Calculated properties

| formula | space group | case | functional | remark | theoretical band gap Eg [eV] | lab value |
|---|---|---|---|---|---|---|
| LiTlCaO3 | P2_1/m, No. 11 | - | HSE06 | - | 2.36 | - |
| gadolinium iron garnet (Gd3Fe5O12) | - | - | HSE06 | - | 3.17 | - |
| BiAlAsO6 | P-31c, No. 163 | - | HSE06 | - | 0.00 | - |
| Cu2CdTiS2Te2 | Fmm2, No. 42 | at a pressure of 2 GPa | HSE06 | - | 0.89 | - |
| Co2Te2ClBr | Pmm2, No. 25 | ultrathin sheet, layer count 1 | r²SCAN | - | 0.00 | - |
| ZrSn3S7Se | Pm, No. 6 | - | HISS | - | 1.50 | - |
| AlRuO3 | Pm-3m | - | WC | - | 0.00 | - |
| Zn2SnGeAs4 | I-4, No. 82 | - | HSE06 | - | 0.89 | - |
| B2O2S | P1 | - | r2SCAN+rVV10 | - | 4.21 | - |
| baddeleyite-type TaNO | - | at a pressure of 15 GPa | r2SCAN+SOC | - | 2.29 | TaNO (P21/c) at ambient pressure: band gap = 2.5 eV (approximate value) |
| Ba2GeTe5 | Cm, No. 8 | - | HSE06 | - | 0.65 | - |
| KLaW2O8 | C2/m, No. 12 | - | HSE06 | - | 5.29 | - |
| Li3Pm2DySe6 | C2/m, No. 12 | - | HSE06 | 4f levels left out | 2.21 | - |
| chalcostibite CuSbS2 | - | based on the r²SCAN-rVV10 crystal structure | HLE17 | - | 1.19 | band gap = 1.4 eV (powder, diffuse reflectance) |
| Y3Sc3RuBi2 | P-62m | - | r2SCAN+rVV10 | - | 0.00 | - |
| SbRh3 | Pm-3m, No. 221 | +2.4% biaxial (001) strain at constant perpendicular cell length | HISS | - | 0.00 | - |
| Sc6Bi4SeS | C2/m, No. 12 | - | PBEsol | - | 0.00 | - |
| SnSb2Te4 | R-3m, No. 166 | - | r2SCAN+rVV10 | - | 0.34 | - |
| Ca2Pd(PO4)2 | C2/m, No. 12 | - | HSE06 | - | 3.68 | - |
| Ca2Pb3O8 | R-3m, No. 166 | - | HSE06 | - | 2.31 | - |
| CrSnTe3 | P2_1/m, No. 11 | - | HSE06 | - | 0.00 | - |
| K2TaCl6 | Fm-3m | - | HSE06 | - | 1.17 | - |
| KBaAs | F-43m | - | CAM-B3LYP | - | 3.95 | - |
| Ti4ZnN2 | R-3m | - | r²SCAN | - | 0.00 | - |
| RbKBa2P2 | P-4m2, No. 115 | m/n superlattice, m = 2, n = 2 | DD-RSH-CAM | - | 2.01 | - |
| Bi3TiNbO9 | I4mm | - | HSE06 | - | 2.99 | Bi3TiNbO9 (Cmc21): band gap = 3.1 eV (undoped) |
| KCoMoCl6 | C2, No. 5 | - | HSE06 | - | 3.29 | - |
| CdHfAs2 | R-3m | - | r²SCAN | - | 0.00 | - |
| MgMo5O8 | P21/c | - | HSE06 | - | 0.69 | - |
| Cs2PtBr2Cl4 | I4/mmm | - | r2SCAN+rVV10 | - | 1.75 | - |
| SrPt2Sn2 | C2/m, No. 12 | - | r²SCAN | - | 0.00 | - |
| rhombohedral C60 polymer (C) | R-3m, No. 166 | - | HSE06 | - | 1.32 | C (diamond, Fd-3m): band gap = 5.5 eV (298 K) |